DFT results

| Crystal | Symmetry | Case | Method | Remark | Result | experiment |
|---|---|---|---|---|---|---|
| YNi4Si6 | I-42m | - | PBEsol+DMFT | - | largest local d moment surviving at long times in the paramagnet 0.018 μ_B; maximum instantaneous local moment of a d shell 0.964 μ_B; quasiparticle mass renormalization 1.071 | - |
| MgV2O4 | #88 | at 300 kelvin | r2SCAN+U | - | heat-carrier mean free path (median) 150 nm; median phonon group velocity (heat-carrying modes) 4.2 km/s; median lifetime of the phonons responsible for heat conduction 32 ps | - |
| TcC3O3Cl | #217 | - | r2SCAN+rVV10 shifted to the HSE06 gap | - | n(0) 1.97; ε∞ 3.87; refractive index at 589 nm 2.03; Abbe number (νd) 22; direct-transition absorption onset at α = 1 × 10⁴ cm⁻¹ 4.24 eV; computed optical absorption onset relative to Eg 0.00 eV | - |
| SrMnP | #129 | at p = 3 GPa | r²SCAN | doubtful | cell volume per atom 21.1 Å3/atom | - |
| Cs2V4O9 | P42/m | - | r2SCAN+U shifted to the HSE06 gap | - | RI at 589 nm (polarization ⊥ c) 1.86; refractive index nc at 589 nm 2.00 | - |
| Ca2MgScS4 | #10 | - | r²SCAN | - | average volume of calcium atoms by Bader partitioning 12.9 Å^3; average volume of magnesium atoms by Bader partitioning 5.8 Å^3; average volume of scandium atoms by Bader partitioning 11.0 Å^3; average volume of sulfur atoms by Bader partitioning 29.5 Å^3 | - |
| Gd4Zr3O12 | #1 | - | r²SCAN | - | formation energy from the elements -3.76 eV/atom | - |
| MgB4 | #62 | inner-shell 2p electrons of Mg atoms, reference: magnesium, in space group 194 | r²SCAN | - | core-electron binding energy (CEBE) measured from the VB top 51.21 eV; core-level binding energy shift 1.71 eV; core-level shift excluding final-state screening 0.73 eV; core-hole screening contribution to the binding energy shift 0.98 eV | - |
| NdAsO4 | P21/c | - | r²SCAN | - | modulus of rigidity (G) 53.5 GPa; E 139 GPa; ν 0.30; D_calc 5.89 g cm⁻³; inverse volume compressibility 115 GPa; Ranganathan–Ostoja-Starzewski anisotropy index 0.43 | - |
| BaLaCo4As4 | #123 | - | r²SCAN | the magnetic order is undecided | maximum on-site magnetic moment 0.99 μ_B; saturation magnetization 0.00 T; absolute value of the spin polarization at EF 0.00 %; min(E_non-FM) − EFM -1 meV per magnetic atom | - |
| Zn4AsPN6 | #8 | +2% biaxial strain parallel to (010), zero out-of-plane strain | PBEsol | - | softest optical mode frequency at q = 0 (negative if unstable) 120.4 cm^-1; ⟨ε∞⟩ 6.055; long-wavelength index of refraction (isotropic average) 2.461 | - |
| RbDyS2 | #166 | Mg incorporated on the Dy sublattice | HSE06 | 4f levels left out | (+1/-1) transition level above the valence band 0.63 eV; (+1/-1) transition level below the conduction band 2.57 eV | - |
| YAsTe | #62 | - | r2SCAN+rVV10 | - | second-order elastic constant C44 69.7 GPa; second-order elastic constant C55 39.9 GPa; second-order elastic constant C66 37.3 GPa | - |
| Sr4Ca3Zn2 | #12 | (010) surface, 4.2 Å thin film | r²SCAN | - | mean nearest-neighbour distance 3.093 Å; distance between the top and bottom atomic planes of the slab 4.403 Å; shortest interatomic distance 2.936 Å | - |
| Co2AlGe | Fm-3m | - | r2SCAN+DMFT at 600 K with a fixed double counting, paramagnetic | - | gap in the paramagnetic DMFT spectral function 0.0 eV; equal-time local moment from DMFT 1.315 μ_B; long-time local moment from DMFT 0.32 μ_B | - |
| BaMnBr5 | #15 | - | r2SCAN+U+rVV10 | - | Ba 5p orbital occupancy per atom 6.0; centroid of the occupied Ba 5p PDOS (E_VBM = 0) -12.13 eV; Mn 3d orbital occupancy per atom 5.2; centroid of the occupied Mn 3d PDOS (E_VBM = 0) -3.89 eV; Br 4p orbital occupancy per atom 5.6; centroid of the occupied Br 4p PDOS (E_VBM = 0) -1.86 eV | - |
| MgZn2WN4 | #121 | - | PET-MAD-S 1.6 (machine-learned potential) | - | softest optical mode frequency at q = 0 (negative if unstable) 169.7 cm^-1; orientation-averaged phonon thermal conductivity at 300 K 44.15 W/(m K); lattice thermal conductivity κ⊥ (normal to c) at 300 K 43.11 W/(m K); lattice thermal conductivity κL along c at 300 K 46.23 W/(m K); mean κ_lat of the monoisotopic crystal at T = 300 K 46.37 W/(m K) | - |
| cubic K3Sb | - | Sn incorporated on the Sb sublattice | r2SCAN+rVV10 with HSE06 band edges | - | unpaired-electron count n_unp at a net charge of +1 2; unpaired-electron count n_unp at a net charge of 0 1; unpaired-electron count n_unp at a net charge of -1 0.00 | - |
| NbTe2IBr | #2 | - | r2SCAN+D3(BJ) | - | D_calc 5.944 g cm⁻³; mean nearest-neighbour distance 2.781 Å; a-axis length 7.056 Å; b lattice parameter 7.057 Å; unit cell dimension c 7.888 Å; mean first-shell distance at the Te site 2.649 Å | - |
| CuNiMnTe3 | #11 | - | r2SCAN+rVV10 | - | plasma frequency 2.50 eV; r.m.s. Fermi speed 3.61 ×10⁵ m/s; bulk resistivity × electron mean free path 31.1 ×10⁻¹⁶ Ω m²; minimum plasma frequency 1.49 eV; largest intraband plasma frequency 3.44 eV; ρ0λ along the best axis 18.0 ×10⁻¹⁶ Ω m² | - |
| TlSiS3 | #162 | +1% isotropic strain within the (0001) plane | r2SCAN+D3(BJ) | - | softest optical mode frequency at q = 0 (negative if unstable) 28.48 cm^-1 | - |
| NiAl(110)/cubic GaN(110) junction | - | - | r2SCAN+rVV10 | this method failed a lab check: work of separation | work per unit area to separate the interface into two free surfaces 1.89 J/m2 | - |
| Ag2CuAl | P4mm | - | r²SCAN | - | Ag 4d orbital occupancy per atom 9.8; normalized first moment of the occupied Ag 4d projected density of states about EF -5.21 eV; Cu 3d orbital occupancy per atom 9.8; normalized first moment of the occupied Cu 3d projected density of states about EF -3.55 eV; Al 3p orbital occupancy per atom 2.7; normalized first moment of the occupied Al 3p projected density of states about EF -4.18 eV | - |
| La2Pt4CuSi3 | #115 | - | r²SCAN | - | minimum Pt–Si interatomic distance 2.40 Å; minimum Pt–Cu interatomic distance 2.50 Å; minimum La–Cu interatomic distance 3.20 Å | - |
| Tl2HgMnBr6 | #2 | - | r2SCAN+U+rVV10 | - | ΔE_hull 50 meV per atom; D_calc 6.20 g cm⁻³; E_form (SOC) -0.852 eV/atom | - |
| NiAs-type PtSn | P63/mmc | - | PBEsol | - | K0 147 GPa | - |
| Cs2BeH4 | #62 | - | r²SCAN | - | conduction-band effective mass 1.30 mₑ | - |
| FeV(P2O7)2 | #1 | - | r2SCAN+U and HSE06 | - | maximum longitudinal piezoelectric coefficient e33* 0.24 C/m2; piezoelectric coefficient d33 maximized over crystal orientation 3.2 pC/N; maximum shear piezoelectric coefficient d 8.9 pC/N; hydrostatic charge coefficient dh (absolute value) 2.1 pC/N; maximum longitudinal piezoelectric voltage coefficient g33* 24.8 mV m/N; largest squared thickness coupling factor 0.2 % | - |
| Sn3SiS4Te4 | #1 | - | HSE06+D3(BJ) | - | formation energy from the elements -0.32 eV/atom | - |
| Ti3V3Au2 | #155 | - | r²SCAN | - | density of states at the Fermi energy including spin-orbit interaction 0.49 per eV per atom | - |
| Cd2OSe | I-42d | - | r²SCAN | - | effective mass of electrons in the (001) plane 0.089 mₑ; me* along c 0.058 mₑ | - |
| B2 TiFe | - | - | OFR2 | - | elastic constant C33 426 GPa; elastic constant C44 89.9 GPa; elastic constant C66 89.9 GPa | C44 = 74.9 GPa (B2 (CsCl type), ultrasonic resonance and velocity) |